First-principles data

[PET-OMat-S (machine-learned potential)] Ta3RuCd2 (space group P4/mmm): compression modulus = 141 GPa
[PET-OMat-S (machine-learned potential)] Ta7Mo (space group C2/m): compression modulus = 193 GPa
[PET-OMat-S (machine-learned potential)] Ba3Ga4Si2 (space group C2/m): compression modulus = 39 GPa
[r2SCAN meta-GGA] Ti3Cu (space group Pm-3n): compression modulus = 124 GPa
[CHGNet 0.3.0 (machine-learned potential)] InSbO4 (space group Cmmm), constrained to the BiSbO4 lattice: compression modulus = 75 GPa
[r2SCAN meta-GGA] perovskite SrTaO2N (space group I4/mcm): compression modulus = 196 GPa
[r2SCAN meta-GGA] Ti2CdC MAX phase: compression modulus = 124 GPa
[r2SCAN+rVV10] YNiSn (space group Pnma): compression modulus = 101 GPa
[r2SCAN meta-GGA] Hf2Rh6B (space group Fm-3m): compression modulus = 246 GPa
[r2SCAN meta-GGA] Nb5VPt2 (space group P-4m2): compression modulus = 210 GPa
[r2SCAN meta-GGA] CuGa2PSeS (space group C2221): compression modulus = 80 GPa
[GFN1-xTB (tight binding)] SnSi5C6 (space group Pmm2): compression modulus = 196 GPa
[r2SCAN meta-GGA] Rh5B2 (space group C2/c): compression modulus = 272 GPa
[r2SCAN meta-GGA] CaMg4 (space group Immm): compression modulus = 32 GPa
[r2SCAN meta-GGA] TaNiPd6 (space group I4/mmm): compression modulus = 199 GPa
[r2SCAN meta-GGA] Ta2Mo3 (space group P4/mmm): compression modulus = 248 GPa
[rev-vdW-DF2, Reuss's bound, as under hydrostatic pressure] CuMnO2 (space group C2/m): compression modulus = 96 GPa; vs experimental value: bulk modulus 116 GPa (monoclinic distorted delafossite, powder, synchrotron XRD in diamond anvil cell)
[r2SCAN meta-GGA] ordered Sr0.2Ca0.8O (space group C2/m): compression modulus = 110 GPa
[r2SCAN+U] ScInW2O8 (space group P-3m1): compression modulus = 38 GPa
[r2SCAN meta-GGA] Mg3NiCu2 (space group Cmmm): compression modulus = 83 GPa
[r2SCAN meta-GGA] CrIr2Zn2 (space group I4/mmm): compression modulus = 194 GPa
[SevenNet-l3i5 (machine-learned potential)] La3NPSb (space group P2_1/m): compression modulus = 52 GPa
[r2SCAN meta-GGA] CoCuAl2 (space group Imm2): compression modulus = 161 GPa
[r2SCAN+rVV10] InS (space group Immm): compression modulus = 42 GPa